Simulation summary

Q: What does hybrid DFT (HSE06) give for InPSTe3 (P1)?
A: The calculated band gap is 1.25 eV.

Task: estimate the DFT (r2SCAN) result for Ag6Au5Sn (Immm).
Answer: calculated band gap 0.00 eV

Q: What does hybrid DFT (HSE06) give for FeTeTi (F-43m, #216)?
A: The calculated band gap is 2.03 eV.

Q: What does hybrid DFT (HSE06) give for HfO4Zr (I-4m2, #119) (at 5 GPa)?
A: The calculated band gap is 5.51 eV.

In the lab, unstrained AgGaS2 (I-42d) shows a band gap of 2.73 eV.
Task: estimate the DFT (PBEsol) result for tetragonal AgGaS2 (+0.8% biaxial strain in the (100) plane).
Answer: calculated band gap 0.93 eV

Q: What does DFT (r2SCAN) give for InMoZr2 (Fm-3m, #225)?
A: The calculated band gap is 0.00 eV.

Q: What does hybrid DFT (HSE06) give for BiCa2InO6 (R-3, #148)?
A: The calculated band gap is 2.40 eV.

Task: estimate the hybrid DFT (HSE06) result for CaMgS4Sn (P2/m, #10).
Answer: calculated band gap 2.17 eV

Q: What does hybrid DFT (HSE06) give for Ag2InSr12Tl (Cmmm, #65)?
A: The calculated band gap is 0.00 eV.

Task: estimate the hybrid DFT (HSE06) result for CeClO3Sc (C2/m, #12).
Answer: calculated band gap 3.56 eV

Task: estimate the hybrid DFT (HSE06) result for Mg2NpO6Zn (R3, #146).
Answer: calculated band gap 3.53 eV

Task: estimate the vdW-DF3-opt2 result for ClCsRb (R3m, #160).
Answer: calculated band gap 0.00 eV

Q: What does hybrid DFT (HSE06) give for CsF6KRu (Cm, #8)?
A: The calculated band gap is 2.57 eV.

Task: estimate the hybrid DFT (HSE06) result for CsLaMgTe3 (Cmcm, #63).
Answer: calculated band gap 2.51 eV

Task: estimate the hybrid DFT (HSE06) result for Al2CuInO5 (P3m1, #156) (on the lattice of Sc2CuInO5).
Answer: calculated band gap 0.00 eV

Task: estimate the HSE12 result for GeSi3 (Pmmn).
Answer: calculated band gap 1.33 eV